Benchmark for Gd3Ga5O12 (Ia-3d)

Thermal expansion at 300 K: calculated: r²SCAN 7.1 10⁻⁶/K | expt.: 9.2 10⁻⁶/K (garnet, bulk)
C11: calculated: PBE0 284 GPa; optB88-vdW 259 GPa; revPBE+D3 255 GPa; r2SCANh 294 GPa; BEEF-vdW 241 GPa; vdW-DF3-opt2 263 GPa; LDA 293 GPa; PBE 246 GPa; PET-OMat-S (machine-learned potential) 248.3 GPa; r²SCAN 284 GPa; RPBE 226 GPa; HSE06 282 GPa; rVV10 251 GPa; PBEsol 269 GPa | expt.: 285.7 GPa (garnet, single crystal, 293 K, sample labelled [100]); 287 GPa (garnet); 287.03 GPa (garnet, single crystal, 293 K); 285.9 GPa (garnet, single crystal, 293 K)
Heat capacity at 300 K: calculated: r²SCAN 390 J/(K mol Gd3Ga5O12) | expt.: 374 J/(mol K) (heat capacity, garnet, undoped, approximate); 384 J/(mol K) (heat capacity, garnet, single crystal)
Transverse speed of sound: calculated: vdW-DF3-opt2 3.37 km/s; BLYP 3.35 km/s; PBE 3.34 km/s; revPBE 3.31 km/s; LDA 3.41 km/s; RPBE 3.3 km/s; optB86b-vdW 3.37 km/s; r²SCAN 3.49 km/s; optB88-vdW 3.37 km/s; PET-OMat-S (machine-learned potential) 3.354 km/s; rVV10 3.34 km/s; AM05 3.37 km/s; vdW-DF2 3.33 km/s; PBEsol 3.36 km/s | expt.: 3.529 km/s (garnet, single crystal, 298 K, Hill average of single-crystal constants, adiabatic, ultrasonic pulse); 3.528 km/s (garnet, single crystal, 293 K, Hill average of single-crystal constants, adiabatic, ultrasonic pulse)
Static dielectric constant: calculated: r2SCAN and HSE06 12.8; r2SCAN, with HSE06's ε∞ 12.81 | expt.: 12.18 (two-terminal capacitance at 1 MHz); 12.08 (garnet, single crystal, 298 K)
C12: calculated: BLYP 94.9 GPa; r²SCAN 118 GPa; PBEsol 115.6 GPa; r2SCAN0 125 GPa; vdW-DF-cx 114 GPa; rVV10 106 GPa; revPBE 95.7 GPa; PBE 103 GPa; HSE06 115 GPa; r2SCAN+D3 121 GPa; PBE0 116 GPa; LDA 127 GPa; HSEsol 124 GPa; B3LYP 108 GPa | expt.: 114.9 GPa (garnet, single crystal, 293 K, sample labelled [110]); 116.01 GPa (garnet, single crystal, 293 K); 116 GPa (garnet); 114 GPa (garnet, single crystal, 298 K)